First-principles data

Calculations on MnGeO [Imm2] with r2SCAN (remark: without LO-TO splitting) yield a top optical phonon of 509 cm⁻¹.

With PET-OMat-S (machine-learned potential), we obtain for Nb3Cr3Ge2 [R32] (remark: without LO-TO splitting) a top optical phonon of 272 cm⁻¹.

Experiment gives DyMnO3 (Pnma) a highest zone-centre phonon of 613.5 cm⁻¹ (single crystal, polarized micro-Raman at room temperature). With r2SCAN+U, we obtain for perovskite DyMnO3 (remark: without LO-TO splitting) a top optical phonon of 625 cm⁻¹.

With PBEsol, we obtain for Na3Ba3P2Sb [P-62m] (remark: without LO-TO splitting) a top optical phonon of 196 cm⁻¹.

Calculations on V2Mn [P-3m1] with PET-OMat-S (machine-learned potential) (remark: without LO-TO splitting) yield a top optical phonon of 308 cm⁻¹.

As measured, unstrained SiC (3-layer polytype, F-43m) has a highest zone-centre phonon of 795 cm⁻¹ (Raman). With PBEsol, we obtain for 21H-SiC (-1.5% biaxial strain in the (0001) plane) (remark: without LO-TO splitting) a top optical phonon of 967 cm⁻¹.

With PBEsol, we obtain for La2GeMoO8 [I-4] (+1.6% biaxial strain in the (001) plane) (remark: without LO-TO splitting) a top optical phonon of 870 cm⁻¹.

With PET-OMAD-S (machine-learned potential), we obtain for GeSbAs2 [Cm] (remark: without LO-TO splitting) a top optical phonon of 203 cm⁻¹.

Calculations on Ga2GeSe [I-42d] (at 4 GPa) with PET-OMat-S (machine-learned potential) (remark: without LO-TO splitting) yield a top optical phonon of 300 cm⁻¹.

Calculations on BaCdPt2Al [I-4m2] with PBEsol (remark: doubtful: it relaxed to a cell whose proportions differ from the given one's by over 8%; without LO-TO splitting) yield a top optical phonon of 220 cm⁻¹.

Experimentally, unstrained PdCoO2 (delafossite, R-3m) has a highest zone-centre phonon of 730 cm⁻¹ (single crystal). With r2SCAN, we obtain for delafossite PdCoO2 (+1.5% uniaxial strain along [1-100]) (remark: without LO-TO splitting) a top optical phonon of 711 cm⁻¹.

Calculations on V3W5 [Im-3m] (-1.5% biaxial strain in the (110) plane) with PBEsol (remark: without LO-TO splitting) yield a top optical phonon of 318 cm⁻¹.

Calculations on ZrWSe4 [P2/m] (on the lattice of ZrTiSe4) with rVV10 (remark: without LO-TO splitting) yield a top optical phonon of 241 cm⁻¹.

With PET-OMat-S (machine-learned potential), we obtain for MnFe2Pt2Co5 [P4mm] (remark: without LO-TO splitting) a top optical phonon of 283 cm⁻¹.

With HSE06, we obtain for ScZr4Al [Cmmm] (remark: without LO-TO splitting) a top optical phonon of 235 cm⁻¹.

Calculations on Ni2AuSn2 [P3m1] with BLYP (remark: without LO-TO splitting) yield a top optical phonon of 196 cm⁻¹.